Simulation summary

Crystal  Symmetry  Case  Theory  Remark  Result  experimental value
double perovskite La2MgSnO6  -  temp. 600 K  r²SCAN  -  κ_lat (a axis) 2.6 W/m·K; LTC along the b-axis 2.3 W/m·K; phonon thermal conductivity parallel to c 2.6 W/m·K  -
Pb2PdF6  Cmce  -  r²SCAN  -  average electron effective mass 2.00 m_0  -
NbCoRhPt  Pmmm, #47  -  r²SCAN  -  fractional change in magnetic moment per fractional change in volume 1.67; bulk modulus 244 GPa  -
Cs2CaS2  Ibam, #72  -  PET-OMAD-S (machine-learned potential)  -  min. optical phonon freq. at Γ (imag. as negative) 26.83 cm-1  -
scheelite-type KTcO4  -  -  the RPA on formation and cohesion (on r2SCAN's orbitals)  -  formation energy in the random phase approximation -1.71 eV atom⁻¹  formation enthalpy -1022 kJ/mol (assessed cycle from measured solution and combustion enthalpies)
Pd6PH2  Pmma, #51  spin-orbit: if heavy  r2SCAN with the coupling to phonons  -  γ (r2SCAN, with SOC correction if any) 12.65 mJ/(mol K²)  -
TaPb2  Fddd, #70  [010] axis strained uniaxially by +2%  r²SCAN  -  unit cell dimension a 5.811 angstrom; unit-cell edge length b 10.19 angstrom; unit cell dimension c 19.77 angstrom; mass density 13.51 g/cm3; average nearest-neighbor distance 2.973 angstrom; min. Pb–1NN distance 2.948 angstrom  -
La3Tl3S3TeSe2  Cm, #8  -  GAM  -  volume 34.1 Å^3/atom  -
NbSb  Cmcm, #63  -  r²SCAN  -  E_f -0.29 eV atom⁻¹  -
Ba3Nb2Mo2O12  R-3m, #166  double counting: following, bands: r2scan, kelvin: 600  r2SCAN+DMFT at 600 K  -  magnetic-ion PDOS normalized to the total DOS at the poorer DMFT gap edge (0 when the gap is absent or determined by a wide band) 0.00 %  -
Sr3Pt2Zn9  Immm, #71  -  r²SCAN  -  real part of the dielectric function at 633 nm -12; imaginary part of the dielectric function at 633 nm 14  -
La3Ir4P4  Immm  -  r2SCAN+SOC  -  N(E) within ~0.4 eV of E_F 0.359 states/eV per atom  -
Li2PbF6  P-31m, #162  -  HSE  -  theoretical band gap E_g 5.39 eV  -
La2Zn4Ga3Ge  P-4m2, #115  -  r²SCAN  -  principal EFG component V_zz at the La site 4.93 ×10²¹ V/m²; EFG asymmetry parameter η at the La site 0.50; magnitude of e²qQ/h at the La site 24.5 MHz; highest La NQR frequency 5.12 MHz; principal EFG component V_zz at the Ge site -9.60 ×10²¹ V/m²; EFG asymmetry parameter η at the Ge site 0.00  -
CaYPuO6  P-31c, #163  -  r²SCAN  -  magnitude of the Pu spin magnetic moment with spin-orbit coupling 1.06 Bohr magnetons; total m_s (with SOC) 0.95 μB per formula unit  -
TiVF6  R-3, #148  -  r2SCAN+U  without LO-TO splitting  maximum zone-center phonon frequency (no LO-TO splitting) 543 cm-1  -